When SrP in P-62m is calculated with G0W0 with spin-orbit coupling, the theoretical bandgap energy is 1.53 eV.

When tetragonal KB$_5$C in No. 99 is calculated with GW (G0W0 from r2SCAN), the theoretical bandgap energy is 2.09 eV.

We ran DFT-r2SCAN on trigonal ScCuZnP$_2$ in No. 156 and found that its theoretical bandgap energy is 0.00 eV.

We ran HSE06@PBE on zinc-blende ZnSe in F-43m (-0.8% biaxial strain in the (001) plane) and found that its theoretical bandgap energy is 2.40 eV. Experiment gives unstrained ZnSe (F-43m) a band gap of 2.7 eV (bulk).

We ran DFT-HSE06 on triclinic Li$_3$Ge$_4$Br$_{11}$ in No. 2 and found that its theoretical bandgap energy is 2.94 eV.

We ran r2SCAN+D3(BJ)-ATM on trigonal TaInN$_2$ in No. 156 and found that its theoretical bandgap energy is 0.27 eV.

When tetragonal GaIn$_2$As$_2$Sb in No. 119 is calculated with DFT-PBEsol, the theoretical bandgap energy is 0.00 eV.

We ran HSE06+D3 on monoclinic AgBiSeBr$_2$ in No. 12 and found that its theoretical bandgap energy is 2.08 eV.

When rhombohedral MnTaN$_2$ in No. 166 is calculated with DFT-r2SCAN, the theoretical bandgap energy is 0.00 eV.

When hexagonal Ba$_3$Ir(CN)$_3$ in No. 176 is calculated with DFT-HSE06, the theoretical bandgap energy is 1.13 eV.

When cubic K$_2$NaYF$_6$ is calculated with DFT-HSE06, the theoretical bandgap energy is 8.58 eV.

We ran GLLB-SC on cubic Ba2CdWO6 in Fm-3m, cubic (in the unit cell of Ba2MgWO6) and found that its theoretical bandgap energy is 4.88 eV.

When KTaO3 in Fd-3m is calculated with DFT-HSE06, the theoretical bandgap energy is 4.82 eV. As measured, it has a band gap of 4.6 eV (powder).

When tetragonal Ba$_4$Sb$_2$O in No. 107 is calculated with evGW0, the theoretical bandgap energy is 1.65 eV.

When ScAg2Mg in Fm-3m is calculated with DFT-PBEsol, the theoretical bandgap energy is 0.00 eV.

We ran HSE06+D3 on KLiZnO2 in C2/m and found that its theoretical bandgap energy is 4.05 eV.

When beta-Li$_3$TaO$_4$ in No. 15 is calculated with DFT-HSE06, the theoretical bandgap energy is 6.22 eV. As measured, it has a smallest direct gap of 4.85 eV (diffuse reflectance).

When InGa3SeS3 in P3m1 (start: r²SCAN) is calculated with GW (G0W0 from r2SCAN), the theoretical bandgap energy is 2.18 eV.

When LiAg2TaTe4 in I222 is calculated with r2SCAN+rVV10, the theoretical bandgap energy is 0.86 eV.

We ran HSE06@PBE on Cd12Se9TeS2 in Cm and found that its theoretical bandgap energy is 1.39 eV.

We ran DFT-r2SCAN on tetragonal ZrGa$_3$ in No. 139 and found that its theoretical bandgap energy is 0.00 eV.

We ran HSE06@PBE on hexagonal KAs$_4$O$_6$Br in No. 191 and found that its theoretical bandgap energy is 4.17 eV.

We ran DFT-PBE on tetragonal MgH$_2$P$_2$O$_5$ in No. 81 and found that its theoretical bandgap energy is 6.05 eV.

We ran DFT-HSE06 on K2SnTeO6 in R3 and found that its theoretical bandgap energy is 4.39 eV.